Calculations on a neutral Te vacancy in Dy₃NdK₄Te₈ (space group R3̄m) (site 18h at 0.16 0.84 0.1, Te-rich) with r2SCAN+rVV10 yield an E_f of 4.3 eV. Calculations on SbTaO₄ (space group Cmc2₁) with PBEsol yield a lowest optical-branch frequency at the BZ center (negative for an imaginary mode) of 50.92 cm-1, an average high-frequency dielectric constant of 5.774 and a n_avg (long-wavelength limit, mean over directions) of 2.403. In experiments on SbTaO4 (stibiotantalite, Pna21), the refractive index is 2.374 (at 589 nm, least principal value). With r2SCAN, we obtain for Ho(SeO3)F (space group P21/c) a C46 of -4.6 GPa. Calculations on Zn₃Ni₆V (space group P2₁/m) with r2SCAN yield a mean atomic volume of 11 A^3/atom. Calculations on a (112̄4) slab of NbTaN₂ (space group P6̄) with r2SCAN yield a γ_surf of 2.6 J/m². With r2SCAN, we obtain for monoclinic Y₂O₃ (space group C2/m) a volumetric mass density of 5.45 g/cm3 and a cohesive energy per atom of 7.19 eV per atom. In the lab, it shows a density of 5.43 g/cm³ (monoclinic). In the lab, Y2O3 (Ia-3) shows a cohesive energy of 7.257 eV per atom (heats of formation). Calculations on Ba8AuZn2 (space group C2/m) with r2SCAN yield a n(Ba 5p) per atom summed over filled states of 6.0, an occupied Ba 5p band center relative to the Fermi level of -14.63 eV, a n(Au 5d) per atom summed over filled states of 9.8, an occupied Au 5d band center relative to the Fermi level of -4.98 eV, a n(Zn 3d) per atom summed over filled states of 10 and an occupied Zn 3d band center relative to the Fermi level of -7.29 eV. With r2SCAN and r2SCAN+rVV10, we obtain for Bi3SbSe6 (space group P21/m) a low-frequency dielectric constant of 56. With r2SCAN, we obtain for RhMgGe (space group I4/mmm) a real part of the dielectric constant at a wavelength of 633 nm of 1.3 and an ε2 at 633 nm of 18. With PBEsol, we obtain for ZnMg₃Te₄ (space group P4̄3m) a heat of formation of -0.7 eV per atom. Calculations on In2SnI4 (space group C2/m) (at 1 GPa) with LDA yield a theoretical lowest direct bandgap of 0.450 eV. With PET-MAD-S 1.6 (machine-learned potential), we obtain for AlMo₄SiN₂ (space group P6̄m2) (remark: doubtful: the cell is unstable against strain in DFT) a modulus of rigidity (Hill average) of 127.7 GPa, a Hill-averaged Young's modulus of 319.2 GPa, a C11 of 358.8 GPa, a C12 of 149.2 GPa, a C13 of 98.67 GPa and a C33 of 509.7 GPa. With r2SCAN, we obtain for MnHf₅Sb₂ (space group I4/mcm) a Fermi-level DOS including spin-orbit effects of 0.76 per eV per atom. Calculations on AuPtNi₂Sc₄ (space group R3̄m) with r2SCAN yield a Fermi-level DOS including spin-orbit effects of 0.56 per eV per atom. Calculations on ZnPt₄Sr₂Ge₃ (space group P4̄m2) with r2SCAN yield a reflectivity (450 nm) of 49 %, a reflectivity (550 nm) of 53 %, a reflectivity (633 nm) of 59 % and a reflectivity (650 nm) of 60 %. Calculations on SnPd₃Te (space group Pmc2₁) with r2SCAN yield a width of the energy range where the principal components of Re ε differ in sign of 0.00 eV and an average interband dielectric loss factor ε″ over the 800–2500 nm band of 41. Calculations on Pt₃Hf₂ (space group I4/mmm) with r2SCAN yield a CIELAB lightness L* of 66, a CIELAB a* (+ red, − green) of -5, a CIELAB yellow-blue coordinate b* of -5 and a CIELAB chroma C* of 7. Calculations on neutral interstitial O in Al₂Ca₆O (space group C2/m) (36-atom cell, from the pure elements) with LDA (remark: doubtful: it includes the strain energy of another functional's geometry) yield an E_f of -6.6 eV. With r2SCAN, we obtain for GaPt₂SrSi (space group P4/nmm) a NN Pt–Si separation of 2.44 Å, a NN Pt–Ga separation of 2.55 Å and a NN Sr–Ga separation of 3.29 Å. With r2SCAN, we obtain for a neutral Pd vacancy in InPd₃ (space group Pm3̄m) (Pd-rich) a formation energy before relaxation of 1.21 eV and a variation of the total magnetic moment of 0.0 Bohr magnetons. With r2SCAN with HSE06 band edges, we obtain for substitutional N on the O site in BiSb₃O₉ (space group P2₁/m) (site 4f at 0.27 0.54 0.47) a ZPL energy for electron capture by the 0 charge state of 2.57 eV, a reorganisation energy λ for electron capture by a centre of charge 0 of 0.87 eV, an average phonon energy for electron capture in charge state 0 of 53 meV, a lower bound on the Huang–Rhys factor S for electron capture in charge state 0 of 16.3, a classical barrier for nonradiative electron capture in the 0 charge state of 0.83 eV and an emission peak energy for radiative electron capture in charge state 0 of 1.70 eV. With r2SCAN+rVV10, we obtain for Y6Sb5S (space group C2/m) a C46 of 19.3 GPa. Calculations on Al₃Mn₂ (space group I4/mmm) with r2SCAN yield a ratio of absorption cross-section to particle volume for a small sphere suspended in water at wavelengths of 400 to 700 nm of 13 μm²/μm³ and a ratio of absorption cross-section to particle volume for a small sphere suspended in water at wavelengths of 700 to 1350 nm of 4.0 μm²/μm³. With r2SCAN, we obtain for B4 MgSe (+1.5% uniaxial strain along [1-100]) a mean atomic volume of 26 A^3/atom. With r2SCAN+U, we obtain for SnNiRb₂F₆ (space group Fm3̄m) a conduction-band effective mass of 4.10 m0. Calculations on Co13Ni3 (space group Amm2) with r2SCAN+SOC yield a magnetocrystalline anisotropy K of 0.40 MJ/m³, a MAE of 0.027 meV per magnetic atom, a magnetic anisotropy field HK of 0.58 T, a magnetic hardness parameter √(K/(μ₀M_s²)) of 0.41, a theoretical maximum energy product of 534 kJ/m³ and a magnetization due to electron spin of 1.74 T. Calculations on CaF2-type Al₂Pt (-2.4% uniaxial strain along [001]) with MEAM (force field) yield a mean atomic volume of 18 A^3/atom. When unstrained Al2Pt (Fm-3m) is measured, the volume is 17.20 Å³/atom (diffraction). Calculations on Fe 2p3/2 core-level photoemission in FeO (space group C2/m) with r2SCAN+U yield a BE relative to the VBM of 709.54 eV. With r2SCAN, we obtain for Sc3Zn2Si4 (space group C2/m) a heat of formation of -0.5 eV per atom. With Boltzmann equation in r2SCAN, we obtain for CuY₄S₃ (space group Cmmm) (remark: without scattering by electrons; metallic, and in good metals electrons carry most of the heat; the lattice part leaves out scattering by electrons, so may be too high) a max/min LTC anisotropy at 300 K (DFT-r2SCAN + BTE) of 1.07, a smallest eigenvalue of the κL tensor at 300 K (r2SCAN-BTE) of 13.02 W/m·K and an isotropic average of the lattice thermal conductivity at 300 K at the r2SCAN level of 13.4 W/m·K. Calculations on Zr2Co2Al (space group Immm) with r2SCAN yield a C11 of 220 GPa, a C12 of 98.2 GPa, a C13 of 129 GPa, a C22 of 258 GPa, a C23 of 61.3 GPa and a C33 of 213 GPa. Calculations on GaInNi₆N (space group I4̄m2) with PBEsol+DMFT yield a highest long-lived on-site d-electron moment in the paramagnetic (PM) phase of 0.070 Bohr magnetons, a maximum instantaneous local moment of a d shell of 1.032 Bohr magnetons and a QP mass enhancement of 1.437.